DFT results

Q: What does r2SCAN+rVV10 give for I4/mmm Ba2ZrO4(001) on Pn-3m Cu2O(110)?
A: The shortest distance across is 1.78 Å.

Q: What does LDA give for trigonal ordered Ga1.5Al1.5NSb2 [P3m1, #156]?
A: The computed band gap is 0.00 eV.

Q: What does r²SCAN give for triclinic MoCo3SiGe3 [P1, #1] (under 2.5 GPa)?
A: The longest distance from Mo to its first shell of neighbours is 2.894 Å and the change in volume is -1.383 %.

Task: estimate the r²SCAN result for LaFe2GeSi [I4mm].
Answer: formation energy -0.46 eV per atom

Q: What does HSE06 give for Ge0.38Sb0.14Te0.322S0.158 glass (remark: a learned potential made the glass)?
A: The computed gap without tail states is 1.409 eV.

Task: estimate the HSE06 with spin–orbit coupling result for hole transport in monoclinic BiSnBS4 [P21, #4].
Answer: Seebeck coefficient at 600 K (doping 1e+18 per cm³) 640 μV/K, Seebeck coefficient at 600 K (doping 1e+19 per cm³) 442 μV/K, Seebeck coefficient at 600 K (doping 1e+20 per cm³) 245 μV/K and Seebeck coefficient at 600 K (doping 1e+21 per cm³) 69 μV/K

Q: What does RPBE give for the tetragonal ordered Ga0.5Al0.5Sb (112) surface [P-4m2, #115]?
A: The adsorption energy of O by RPBE is -0.07 eV, the adsorption energy of CO by RPBE is -0.43 eV and the adsorption energy of O less that of CO by RPBE is 0.36 eV.

Q: What does r²SCAN give for orthorhombic Au4Zn3In [Pmma, #51]?
A: The mean Bader charge (Au) is -0.64 e, the mean Bader charge (Zn) is 0.60 e and the mean Bader charge (In) is 0.78 e.

Q: What does r²SCAN give for orthorhombic Ti2Cu3 [Cmcm, #63]?
A: The volume is 13.6 Å³ per atom.
When Ti2Cu3 (I4/mmm) is measured, the volume is 13.77 Å³/atom (diffraction).

Q: What does r2SCAN+rVV10 with HSE06 band edges give for I41/amd Sn(110) on Pnma SnS(100) (remark: this method failed a lab check: a barrier's change between two metals on one substrate)?
A: The electron barrier is 0.69 eV and the hole barrier is 0.54 eV.

Q: What does r2SCAN+rVV10 give for monoclinic Cd2As3I [C2/c, #15] (evaluated at temperature T = 300 K)?
A: The frequency below which heat is carried (50%) is 26 cm-1 and the frequency below which heat is carried (90%) is 92 cm-1.

Task: estimate the r²SCAN result for orthorhombic lithium zinc orthogermanate [Pmn21, #31] (evaluated at temperature T = 600 K).
Answer: median speed (heat carriers along the worst direction) 2.2 km/s and median lifetime (heat carriers along the worst direction) 12 ps

Q: What does r2SCAN with HSE06 band edges give for an Al dopant on a Zn site in wurtzite-stannite Ag2ZnSiS4 (at the chemical potential limit most favorable to the defect) (remark: further charges may be stable)?
A: The formation energy with Fermi level in mid gap is 0.84 eV.

Q: What does HSE06 with spin–orbit coupling give for hole transport in tetragonal ordered Mg0.25Hg0.75Se [I-42m, #121]?
A: The Seebeck coefficient at 900 K (doping 1e+18 per cm³) is 228 μV/K, the Seebeck coefficient at 900 K (doping 1e+19 per cm³) is 470 μV/K, the Seebeck coefficient at 900 K (doping 1e+20 per cm³) is 285 μV/K and the Seebeck coefficient at 900 K (doping 1e+21 per cm³) is 129 μV/K.

Q: What does HSE06 give for indium monoantimonide?
A: The computed widest gap near the Fermi level is 0.354 eV and the computed gap between filled and empty levels is 0.354 eV.
Experimentally, InSb (F-43m) has a band gap of 0.18 eV (zincblende, 298 K).

Q: What does r²SCAN give for hexagonal LiNb3O6 [P63/mcm, #193]?
A: The volume is 11.9 Å³ per atom.

Task: estimate the r2SCAN+rVV10 with HSE06 band edges result for P-3m1 CaMg2Bi2 (10-11) with a P-3m1 CaMg2Sb2 (10-11) overlayer.
Answer: valence offset (film less substrate) -0.762 eV and conduction offset (film less substrate) -0.158 eV

Q: What does r²SCAN give for hexagonal Zr6NiTe2 [P-62m, #189]?
A: The states at the Fermi level per eV per atom of its element (Zr 4d) is 0.62, the states at the Fermi level per eV per atom of its element (Ni 3d) is 0.38, the states at the Fermi level per eV per atom of its element (Te 5s) is 0.007 and the states at the Fermi level per eV per atom of its element (Te 5p) is 0.035.

Task: estimate the r2SCAN+rVV10 result for triclinic C7H14ClNS2Sn [P-1, #2].
Answer: electrons per atom (filled shells, N 2p) 3.2, band centre from the valence band top (filled shells, N 2p) -5.38 eV, electrons per atom (filled shells, H 1s) 0.7, band centre from the valence band top (filled shells, H 1s) -5.06 eV, electrons per atom (filled shells, Sn 5s) 1.1 and band centre from the valence band top (filled shells, Sn 5s) -6.77 eV

Task: estimate the PET-OMat-S (machine-learned potential) result for tetragonal Ti4Ru3In [P4/mmm, #123].
Answer: elastic constant C44 73.25 GPa, Poisson's ratio (Hill average) 0.328, longitudinal speed of sound in a polycrystal 5.572 km/s, transverse speed of sound in a polycrystal 2.817 km/s and elastic Debye temperature 375.8 K

Q: What does r2SCAN+U+rVV10 give for triclinic NaNiCl4 [P-1, #2]?
A: The hole mass (at 23° from the normal to the ac plane) is 1.5 m_e, the hole mass (at 29° from the normal to the bc plane) is 3.9 m_e and the hole mass (at 3° from [101]) is 5.0 m_e.

Q: What does r²SCAN give for MgCd2S3 [Cmc21]?
A: The strongest Raman line is 119 cm-1, the strongest Raman line percent of area is 24, the strongest Raman line efficiency is 42 ×10⁻⁹ per cm per sr, the total Raman efficiency is 180 ×10⁻⁹ per cm per sr and the mean electronic permittivity is 4.74.

Task: estimate the GGA-PBEsol result for tetragonal Rb2InBr5 [P4/mmm, #123].
Answer: elastic constant C11 23.31 GPa, elastic constant C12 2.10 GPa, elastic constant C13 4.18 GPa, elastic constant C33 42.58 GPa, elastic constant C44 -0.55 GPa and highest zone-centre vibration of the computed cell 195.5 cm⁻¹

Task: estimate the r²SCAN result for tetragonal Ti4Co7Si4 [P-4m2, #115] (remark: the magnetic order is undecided).
Answer: largest atomic moment 1.20 μB, magnetisation 0.33 T, size of the spin polarisation at Fermi level 73 % and lead of parallel spins over the best other order 1 meV per magnetic atom